Computed values

| crystal | symmetry | case | functional | result | lab value |
|---|---|---|---|---|---|
| Sr2Pd3O8 | R-3m | - | DFT-r2SCAN | nearest neighbours (Pd–O) 2.01 Å; nearest neighbours (Sr–O) 2.38 Å | - |
| Ag7AsS6 | P213 | - | OFR2 | lattice constant a 10.406 Å | a = 10.475 Å (diffraction) |
| (0 1 0)-oriented C1 Si8 Sn1 surface | Cm, #8 | slab thickness = 3.7 Å | DFT-PBEsol | surface energy 1.01 J/m2 | - |
| Li4 Pa3 Se8 | R-3m, #166 | - | r2SCAN+rVV10 | energy of formation -1.49 eV/atom | - |